HSE06+D3 run on LaRu4P12 in Im-3 finished: rigidity modulus μ of the isotropic aggregate = 121 GPa, Young's modulus (isotropic average) = 302 GPa, polycrystalline Poisson's ratio ν = 0.251, C11 = 357 GPa, C12 = 124 GPa, C13 = 124 GPa
r²SCAN run on ceria (CeO2) in Fm-3m finished: rigidity modulus μ of the isotropic aggregate = 77.6 GPa, Young's modulus (isotropic average) = 205 GPa, C11 = 360 GPa, C12 = 104 GPa, C13 = 104 GPa, C33 = 360 GPa; vs measured: shear modulus 82.7 GPa (cubic fluorite, ceramic, ultrasonic shear sound speed and XRD density), Young's modulus 249 GPa (fluorite, polycrystal, 298 K), C11 403 GPa (Brillouin scattering), C12 105 GPa (Brillouin scattering)
r²SCAN run on rock-salt KBr in Fm-3m finished: rigidity modulus μ of the isotropic aggregate = 8.67 GPa, Young's modulus (isotropic average) = 22.0 GPa, polycrystalline Poisson's ratio ν = 0.270, C11 = 38.7 GPa, C12 = 4.6 GPa, C13 = 4.6 GPa; vs measured: shear modulus 7.86 GPa (NaCl structure, polycrystal, 298 K, Voigt-Reuss-Hill average of single-crystal constants, from single-crystal elastic constants), Young's modulus 27 GPa, Poisson's ratio 0.276 (298 K, adiabatic, Hill average of single-crystal elastic constants, ultrasonic), C11 34.76 GPa (NaCl structure, single crystal, 298 K, adiabatic, ultrasonic), C12 5.8 GPa (cubic, single crystal, 298 K)
r2SCAN+D4 run on antiferroelectric orthorhombic lead hafnium oxide finished: rigidity modulus μ of the isotropic aggregate = 80.6 GPa, Young's modulus (isotropic average) = 203 GPa, polycrystalline Poisson's ratio ν = 0.257, C11 = 209 GPa, C12 = 91.7 GPa, C13 = 66.2 GPa
rev-vdW-DF2 run on eta-Ti4Ni2O finished: rigidity modulus μ of the isotropic aggregate = 67.1 GPa, Young's modulus (isotropic average) = 179 GPa, polycrystalline Poisson's ratio ν = 0.332, C11 = 267 GPa, C12 = 132 GPa, C13 = 132 GPa; vs measured: Ti4Ni2O (phase not stated): Young's modulus 261.9 GPa (reaction phase in brazed joint, nanoindentation)
r2SCAN+D3 run on caesium tetrachloromercurate (Cs2HgCl4) in No. 62 finished: rigidity modulus μ of the isotropic aggregate = 3.68 GPa, Young's modulus (isotropic average) = 10.0 GPa, polycrystalline Poisson's ratio ν = 0.361, C11 = 35.4 GPa, C12 = 8.6 GPa, C13 = 7.2 GPa
r2SCAN+D4 run on rock-salt potassium fluoride finished: rigidity modulus μ of the isotropic aggregate = 18.4 GPa, Young's modulus (isotropic average) = 47.2 GPa, polycrystalline Poisson's ratio ν = 0.283, C11 = 79.8 GPa, C12 = 14.3 GPa, C13 = 14.3 GPa; vs measured: shear modulus 16.4 GPa, Young's modulus 42.58 GPa (NaCl structure, polycrystal, 298 K, Voigt-Reuss-Hill average of single-crystal constants, from single-crystal elastic constants), Poisson's ratio 0.274 (298 K), C11 65.6 GPa (NaCl structure, single crystal, 298 K, adiabatic, ultrasonic), C12 15 GPa (rocksalt)
PBE run on rhombohedral Sb2Te3 in R-3m finished: rigidity modulus μ of the isotropic aggregate = 12.2 GPa, Young's modulus (isotropic average) = 29.3 GPa, polycrystalline Poisson's ratio ν = 0.200, C11 = 61.6 GPa, C12 = 14.8 GPa, C13 = 8.3 GPa; vs measured: shear modulus 18 GPa (polycrystal, 300 K, resonant ultrasound), Young's modulus 45 GPa (polycrystal, 300 K, resonant ultrasound)
vdW-DF3-opt2 run on calcium tin oxide (CaSnO3) in No. 62 finished: rigidity modulus μ of the isotropic aggregate = 80.7 GPa, Young's modulus (isotropic average) = 206 GPa, polycrystalline Poisson's ratio ν = 0.275, C11 = 282 GPa, C12 = 94.5 GPa, C13 = 112 GPa; vs measured: shear modulus 89.3 GPa (powder, ultrasonic interferometry)
r2SCAN+rVV10 run on BaZnF4 in Cmc21 finished: rigidity modulus μ of the isotropic aggregate = 28.7 GPa, Young's modulus (isotropic average) = 74.6 GPa, polycrystalline Poisson's ratio ν = 0.302, C11 = 145 GPa, C12 = 44.3 GPa, C13 = 68.1 GPa
vdW-DF2 run on 2H-molybdenum(IV) selenide finished: rigidity modulus μ of the isotropic aggregate = 20.9 GPa, Young's modulus (isotropic average) = 53.0 GPa, polycrystalline Poisson's ratio ν = 0.266, C11 = 134 GPa, C12 = 38.0 GPa, C13 = 9.3 GPa; vs measured: C11 191 GPa (single crystal, micro-Brillouin light scattering), C12 49 GPa (single crystal, micro-Brillouin light scattering)
PBE+D3 run on spinel ZFO finished: rigidity modulus μ of the isotropic aggregate = 57.0 GPa, Young's modulus (isotropic average) = 153 GPa, polycrystalline Poisson's ratio ν = 0.341, C11 = 210 GPa, C12 = 135 GPa, C13 = 135 GPa; vs measured: shear modulus 62.5 GPa (single crystal, Hill average of ultrasonic elastic constants of Watanabe et al.), C11 233.8 GPa (single crystal, 0 K, ultrasound velocity), C12 148.4 GPa (ultrasonic phase comparison)
r2SCAN+rVV10 run on hcp erbium metal finished: rigidity modulus μ of the isotropic aggregate = 32.6 GPa, Young's modulus (isotropic average) = 79.0 GPa, polycrystalline Poisson's ratio ν = 0.211, C11 = 92.4 GPa, C12 = 31.7 GPa, C13 = 17.6 GPa; vs measured: shear modulus 28.3 GPa (hcp, 300 K), Young's modulus 73.1 GPa (polycrystal, 298 K), Poisson's ratio 0.238 (hcp), C11 86.3 GPa (hcp, single crystal, 298 K, adiabatic), C12 29.26 GPa (hcp, 300 K, adiabatic), C13 22.7 GPa (hcp, single crystal, 298 K)
optB88-vdW run on alpha-PbAlO(BO3) finished: rigidity modulus μ of the isotropic aggregate = 49.7 GPa, Young's modulus (isotropic average) = 125 GPa, polycrystalline Poisson's ratio ν = 0.256, C11 = 86.7 GPa, C12 = 36.0 GPa, C13 = 88.0 GPa
HSE06+D3 run on orthorhombic calcium zirconium oxide in No. 62 finished: rigidity modulus μ of the isotropic aggregate = 98.5 GPa, Young's modulus (isotropic average) = 248 GPa, polycrystalline Poisson's ratio ν = 0.260, C11 = 329 GPa, C12 = 95.5 GPa, C13 = 126 GPa; vs measured: Young's modulus 180 GPa (ceramic)
revTPSS run on NbRh3 in No. 221 finished: rigidity modulus μ of the isotropic aggregate = 168 GPa, Young's modulus (isotropic average) = 421 GPa, polycrystalline Poisson's ratio ν = 0.253, C11 = 448 GPa, C12 = 202 GPa, C13 = 202 GPa
BEEF-vdW run on rock-salt YbS in Fm-3m finished: rigidity modulus μ of the isotropic aggregate = 45.8 GPa, Young's modulus (isotropic average) = 106 GPa, polycrystalline Poisson's ratio ν = 0.164, C11 = 139 GPa, C12 = 9.5 GPa, C13 = 9.5 GPa
rev-vdW-DF2 run on orthorhombic lanthanum gallium oxide in No. 62 finished: rigidity modulus μ of the isotropic aggregate = 79.8 GPa, Young's modulus (isotropic average) = 205 GPa, polycrystalline Poisson's ratio ν = 0.285, C11 = 236 GPa, C12 = 96.2 GPa, C13 = 102 GPa